First-principles data

Ti3IrSe8 (R-3m) was studied in r2SCAN+rVV10, where its interband ε_2 at 3 eV equals 8.6 and its interband ε_2 at 5 eV equals 8.1.
GeLiN3Si (Cc) was studied in r2SCAN+rVV10, where its formation energy equals -0.94 eV atom⁻¹.
AlCu2InSe4 (I-4) (+0.75% equibiaxial strain in (001)) was studied in PBEsol, where its computed direct gap E_g,dir equals 0.240 eV.
Within r2SCAN on a learned potential's paths, chlorine vacancy (v_{Cl}) diffusion in ClDyMoO4 (C2/m) (ion charge: -1, path: the easiest that leads in all three directions) is found to have an energy barrier for 3D migration of 1.93 eV.
Cu3InO6 (R-3m) was studied in r2SCAN (remark: the magnetic order is undecided), where its net spin moment equals 0.00 Bohr magnetons per atom.
Within r2SCAN with HSE06 band edges, the Ni3B/β-Ga2O3(001) contact (remark: this method failed its lab check) is found to have an electron barrier height of 0.56 eV and a hole barrier height of 3.63 eV.
Si2V (F222) was studied in r2SCAN, where its formation energy equals -0.43 eV atom⁻¹. In the lab, Si2V (P6222) shows a formation enthalpy of -30 kcal/mol (298 K).
A neutral S-on-N antisite (site 2 of 3) in VS2N3Br2 (P-1) (32-atom cell) was studied in PBEsol+DMFT, where its maximum dynamically screened moment of a d shell in the paramagnetic state equals 1.185 Bohr magnetons and its largest instantaneous d-shell moment m_inst equals 1.882 Bohr magnetons.
AgFPbTe (P4/nmm) was studied in LDA (remark: doubtful), where its average high-frequency dielectric constant equals 13.25 and its mean long-wavelength refractive index equals 3.641.
Ag substituting for Ge in beta-Ge3N4 (P63/m) (8.33% Ag) was studied in PBEsol, where its total spin magnetic moment of the cell equals 1 Bohr magnetons and its maximum atom-resolved spin moment equals 0.160 Bohr magnetons.
Within HSE06, BaHf2Mg2O7 (I4/mmm) is found to have a computed bandgap of 5.22 eV.
Within r2SCAN, CaF2-type Al2Pt (temp. 300 K) is found to have a 50% quantile of the κ_L-weighted phonon frequency distribution of 78 1/cm and a 90% quantile of the κ_L-weighted phonon frequency distribution of 255 1/cm.
Electron transport in Al4GaP5 (Imm2) was studied in r2SCAN + spin-orbit coupling, where its maximum power factor per unit relaxation time (PF/τ) at 300 K equals 8.5 ×10¹⁰ W/(m K² s), its maximum power factor per unit relaxation time (PF/τ) at 600 K equals 23 ×10¹⁰ W/(m K² s) and its maximum power factor per unit relaxation time (PF/τ) at 900 K equals 47 ×10¹⁰ W/(m K² s).
Within r2SCAN+rVV10, the (1 0 1) surface of AgGaMg2Te4 (I-42m) (half a plane of Ag termination above Te) is found to have an E_surf of 0.52 J m-2.
NiPu2Sb4 (P-4m2) was studied in r2SCAN+rVV10, where its formation energy equals -0.72 eV atom⁻¹.
O8Te3Zn2 (C2/c) was studied in r2SCAN, where its formation energy equals -1.28 eV atom⁻¹. When O8Te3Zn2 (C2/c) is measured, the formation enthalpy is -1722 kJ/mol (powder, 298.15 K, acid-solution calorimetry in 5 N HCl).
Within r2SCAN+U, MnO6Sb2 (P42/mnm) is found to have a valence-band separation E_v1 − E_v2 within the VBM spin channel of 0.00 eV.
tetragonal chalcocite (Cu2S) was studied in derived from VASP (r2SCAN) and from the RPA on formation and cohesion (on r2SCAN's orbitals), where its random-phase approximation energy of formation relative to the DFT value equals -0.04 eV atom⁻¹.
ScTiVN3 (P3m1) was studied in r2SCAN, where its formation energy equals -1.80 eV atom⁻¹.
Within PBEsol, Ca3Ga3Rh2 (Pnma) is found to have a plasma energy ħω_p of 1.9 eV, a root mean square electron velocity on the Fermi surface of 0.24 ×10⁶ m/s, a spin-summed density of states at the Fermi energy of 0.53 per eV per atom, an electron–phonon mass-enhancement parameter λ of 0.41, a λ_tr of 0.42 and a phonon energy at 50% of the integrated transport EPC strength λ_tr of 10 meV.
Ca3NNa5Sb (P4mm) (wavelength: 800, thickness: 10) was studied in r2SCAN, where its lowest plasma energy ħω_p over all polarisations equals 0.20 eV, its ratio of the second-largest to the largest principal plasma energy equals 1, its reflectance (800 nm) equals 73 %, its −Re(ε)/Im(ε) at a wavelength of 800 nm equals 2.12, its lightness in CIE L*a*b* colour space equals 54 and its CIE a* equals 21.
Within PBE0, rock-salt CZr is found to have a formation energy of -0.98 eV atom⁻¹. Experimentally, CZr (Fm-3m) has a formation enthalpy of -44 kcal/mol (NaCl type, 298 K).
Within r2SCAN+rVV10, Rb4BiNp3S8 (R-3m) is found to have a conduction-band density-of-states effective mass of 0.70 mₑ, a conduction-band effective DOS at 300 K of 1.5e+19 cm⁻³, an energy offset of the next same-spin conduction band of 0.00 eV, a spin splitting between the conduction band edges of 0.24 eV, an effective hole mass of 1.7 mₑ and a valence-band density-of-states effective mass of 2.4 mₑ.
Within r2SCAN, MgNi2 (P63/mmc) is found to have a DOS at the Fermi level of 1.05 per eV per atom.
Br6K2NaRh (P21/c) was studied in r2SCAN+rVV10, where its zz component of the K electric-field-gradient tensor in its principal axis system equals -0.70 ×10²¹ V/m², its asymmetry parameter of the electric field gradient at K equals 0.33, its magnitude of the K quadrupole coupling constant equals 1.02 MHz, its position of the highest-frequency peak in the potassium NQR spectrum equals 0.521 MHz, its zz component of the Na electric-field-gradient tensor in its principal axis system equals -0.086 ×10²¹ V/m² and its asymmetry parameter of the electric field gradient at Na equals 0.71.
Within HSE06, the (0 0 1) surface of O4TiZr (P21) (film thickness 10.2 Å) is found to have a computed direct gap E_g,dir of 3.600 eV. In experiments on bulk O4TiZr (alloy, Pbcn), the band gap is 3.65 eV (diffuse reflectance at room temperature).
NiPd6InTe (P4/mmm) (double counting: fixed, bands: pbesol, kelvin: 600) was studied in PBEsol+DMFT at 600 K with a fixed double counting, where its proportion of states on the magnetic ions at the poorer edge of the DMFT band gap, defined as 0 if the gap is absent or set by a broad band equals 0.00 %.
Within r2SCAN, Na2O5Sn2 (C2/m) is found to have a ρ of 4.154 g/cm³, a ⟨d_NN⟩ of 2.023 Å, a unit-cell parameter a of 12.35 Å, a b of 3.738 Å, a lattice constant c of 6.320 Å and a β (conventional cell) of 95.26 degrees.
FeCo8 (I4/mmm) was studied in r2SCAN, where its Fe magnetic moment equals 2.95 Bohr magnetons.
Within r2SCAN+rVV10, NiTa4Te4 (Pbam) is found to have a Ni-3d N(E_F) per eV per Ni atom of 1.08, a Ta-5d N(E_F) per eV per Ta atom of 1.15, a Te-5s N(E_F) per eV per Te atom of 0.010 and a Te-5p N(E_F) per eV per Te atom of 0.20.
NdO2PmS (P3m1) was studied in r2SCAN, where its ab-plane hole mass equals 0.98 mₑ and its effective mass of holes in the c direction equals 3.5 mₑ.
Within r2SCAN, FeMo3NNi (P213) (remark: metallic, and in good metals electrons carry most of the heat) is found to have a Pugh ratio (K/G) of 2.31, a speed of sound (longitudinal) of 6.75 km s⁻¹, a S-wave velocity V_S of 3.54 km s⁻¹, a Debye velocity of 3.96 km s⁻¹, a Θ_D of 510 K and a lower limit of lattice thermal conductivity of 1.4 W/(m K).